Simulation summary

Formula & Symmetry & Method & Result & experimental value \\
\hline
Ti-V-Ir compound Ti6VIr5 & Cmmm & r2SCAN & unscreened free-carrier plasma energy ħω_p 4.08 eV; minimum unscreened plasma energy over polarizations 2.94 eV; lowest bulk plasmon energy 13.24 eV; plasmonic quality factor −ε_1/ε_2 at 633 nm 0.08; solar absorptance at zero transmittance 40 %; VLT (10 nm film) 18 % & - \\
lanthanum copper titanium oxide La4CuTi2O11 & P4/mmm & HSE06 & net magnetic moment μ 0.00 Bohr magnetons per atom & - \\
La(SeO4)Cl & C2/m & r2SCAN & avg. Bader charge (La) 2.29 e; avg. Bader charge (Se) 3.05 e; avg. Bader charge (Cl) -0.72 e; avg. Bader charge (O) -1.16 e & - \\
PbAl3(BO3)4 & R32 & r2SCAN & μ_0M_s 0.047 T; degree of spin polarisation at the Fermi energy 50 % & - \\
Hf-In compound Hf5In & Cmmm & MACE-MPA-0 (machine-learned potential) & mean atomic volume 22.1 Å^3/atom & - \\
Zr-Ir-Ga compound ZrIr6Ga5 & Cmmm & r2SCAN & unscreened free-carrier plasma energy ħω_p 4.84 eV; minimum unscreened plasma energy over polarizations 3.95 eV; lowest bulk plasmon energy 20.08 eV; solar absorptance at zero transmittance 46 %; VLT (10 nm film) 28 %; spectral extent of optical hyperbolicity 0.00 eV & - \\
PrGdCu2O2Se2 & P4mm & r2SCAN & splitting between the top valence band and the next same-spin band 0.00 eV & - \\
Cs2SnGeI6 & Fm-3m & HSE06 & calculated minimum direct energy gap 0.60 eV; calculated E_gap with SO coupling 0.26 eV; calculated minimum direct band gap with spin-orbit coupling 0.26 eV & Cs2SnGeI6 (alloy, R3m): band gap 1.5 eV (film, optical absorption) \\